Calculated properties

When an ordered In0.5Al0.5P0.5As0.5(010) slab in No. 8 (slab thickness = 6.1 Å) is calculated with DFT-PBEsol, the specific surface energy is 0.77 J m-2.
When KNO in No. 12 is calculated with DFT-r2SCAN, the shortest N–N bond length is 1.27 Å, the distance between the nearest nitrogen and oxygen atoms is 1.35 Å and the distance between the nearest potassium and oxygen atoms is 2.62 Å.
We ran DFT-r2SCAN on InS4Sn2 in No. 65 and found that its electron occupation of the 5s subshell per indium atom is 0.9, its indium 5s band centre (filled states only, Fermi level at zero) is -6.63 eV, its electron occupation of the 5p subshell per indium atom is 1.5, its electron occupation of the 5s subshell per tin atom is 1.7, its tin 5s band centre (filled states only, Fermi level at zero) is -6.09 eV and its electron occupation of the 5p subshell per tin atom is 1.7.
When a Mo7SnW24(110) slab in No. 225 is calculated with DFT-PBEsol, the specific surface energy is 3.29 J m-2.
When Ba2Cr2CsH11 in No. 139 is calculated with DFT-r2SCAN, the largest spin magnetic moment in an atom-centered sphere is 2.14 μB.
When ZnCrO(PO4) in C2/c is calculated with r2SCAN+U, the hole mass 2° off the c-axis is 2.5 m₀, the hole effective mass at 2° from the a* axis is 39 m₀ and the m*h,b is 41 m₀.
We ran DFT-HSE06 on monoclinic NaS2Sb in No. 15 and found that its calculated electronic band gap is 1.57 eV. In the lab, it shows an optical gap of 1.73 eV (at room temperature, by diffuse reflectance, on a powder).
When Ag5AsF2O4 in No. 38 is calculated with DFT-r2SCAN, the distance between the nearest arsenic and oxygen atoms is 1.70 Å, the distance between the nearest silver and oxygen atoms is 2.19 Å and the distance between the nearest silver and fluorine atoms is 2.33 Å.